1. RbAg2Cl3 (Cmcm): HSE computed direct gap E_g^dir 3.54 eV, computed band gap in the presence of spin-orbit coupling 3.52 eV
2. MgTa2O6 (Pmn21): HSE computed direct gap E_g^dir 4.74 eV, computed band gap in the presence of spin-orbit coupling 4.62 eV, computed direct band gap with SOC 4.69 eV; vs expt.: MgTa2O6 (P42/mnm): band gap 4.28 eV (absorption edge in optical transmission), optical gap 4.28 eV (at an unstated temperature, from the absorption edge in transmission, on a single crystal)
3. Ba2BiFeSe5 (Pnma): HSE computed direct gap E_g^dir 1.89 eV, computed band gap in the presence of spin-orbit coupling 1.75 eV
4. TlCaCrCl6 (P-31c): r2SCAN+U+rVV10 computed direct gap E_g^dir 2.28 eV, computed band gap in the presence of spin-orbit coupling 2.23 eV
5. FrKMnCl4 (P21/m): r2SCAN+U+rVV10 computed direct gap E_g^dir 4.48 eV, computed band gap in the presence of spin-orbit coupling 4.48 eV
6. wurtzite BeS: HSE computed direct gap E_g^dir 6.22 eV
7. RbNbTeO6 (Imma): HSE computed direct gap E_g^dir 4.41 eV
8. Cs2(OH)F (P21/m): HSE computed direct gap E_g^dir 5.54 eV, computed band gap in the presence of spin-orbit coupling 5.44 eV